HfP2S6 [R3, #146]; r2SCAN+rVV10 shifted to the HSE06 gap; static refractive index n(0) 2.49; ε∞ 6.21; n at 589 nm 2.67; birefringence in the long-wavelength limit 0.256; optical anisotropy Δn (589 nm) 0.317; Vd 9.9
CaCuCmO3Cl [P4/nmm]; r2SCAN shifted to the HSE06 gap; static refractive index n(0) 2.14; ε∞ 4.58; n at 589 nm 2.25; birefringence in the long-wavelength limit 0.302; optical anisotropy Δn (589 nm) 0.414; direct absorption onset at α = 1 μm⁻¹ 3.24 eV
SrTe2 [Pnma, #62]; r2SCAN+rVV10 shifted to the HSE06 gap; static refractive index n(0) 4.11; ε∞ 16.9; n at 589 nm 4.21; birefringence in the long-wavelength limit 1.667; optical anisotropy Δn (589 nm) 1.534; direct absorption onset at α = 1 μm⁻¹ 1.09 eV
Cs2SrCo3F12 [C2/m, #12]; r2SCAN+U shifted to the HSE06 gap; static refractive index n(0) 1.60; ε∞ 2.56; n at 589 nm 1.58; birefringence in the long-wavelength limit 0.093; optical anisotropy Δn (589 nm) 0.135; direct absorption onset at α = 1 μm⁻¹ 1.51 eV
K4Br2ClF [Imma, #74]; r2SCAN+rVV10 shifted to the HSE06 gap; static refractive index n(0) 1.57; ε∞ 2.46; n at 589 nm 1.59; birefringence in the long-wavelength limit 0.007; optical anisotropy Δn (589 nm) 0.008; Vd 45
Sr2AgZnF8 [P-1, #2]; r2SCAN shifted to the HSE06 gap; static refractive index n(0) 1.54; ε∞ 2.36; n at 589 nm 1.55; birefringence in the long-wavelength limit 0.106; optical anisotropy Δn (589 nm) 0.122; Vd 38
C13H10BF2N3 [Cc, #9]; r2SCAN+rVV10 shifted to the HSE06 gap; static refractive index n(0) 2.04; ε∞ 4.16; n at 589 nm 2.58; birefringence in the long-wavelength limit 0.691; optical anisotropy Δn (589 nm) 1.347; direct absorption onset at α = 1 μm⁻¹ 2.38 eV
trimagnesium dinitride (Mg3N2) [R-3c, #167]; r2SCAN shifted to the HSE06 gap; static refractive index n(0) 2.24; ε∞ 5.02; n at 589 nm 2.40; birefringence in the long-wavelength limit 0.144; optical anisotropy Δn (589 nm) 0.248; direct absorption onset at α = 1 μm⁻¹ 2.37 eV; vs measured: Mg3N2 (Ia-3): refractive index 2.3 (film, at 886 nm, spectroscopic ellipsometry)
Ba3AsN [Pnma, #62]; r2SCAN+rVV10 shifted to the HSE06 gap; static refractive index n(0) 2.71; ε∞ 7.33; n at 589 nm 3.16; birefringence in the long-wavelength limit 0.051; optical anisotropy Δn (589 nm) 0.118; direct absorption onset at α = 1 μm⁻¹ 1.74 eV
AgTe2F11 [Ima2, #46]; r2SCAN shifted to the HSE06 gap; static refractive index n(0) 1.52; ε∞ 2.30; n at 589 nm 1.54; birefringence in the long-wavelength limit 0.037; optical anisotropy Δn (589 nm) 0.046; direct absorption onset at α = 1 μm⁻¹ 3.02 eV
Nb3O7Cl [Pnma, #62]; r2SCAN shifted to the HSE06 gap; static refractive index n(0) 2.20; ε∞ 4.83; n at 589 nm 2.29; birefringence in the long-wavelength limit 0.117; optical anisotropy Δn (589 nm) 0.143; Vd 17
Bi25FeO39 [R3, #146]; r2SCAN+U shifted to the HSE06 gap; static refractive index n(0) 2.36; ε∞ 5.59; n at 589 nm 2.48; birefringence in the long-wavelength limit 0.005; optical anisotropy Δn (589 nm) 0.007; Vd 16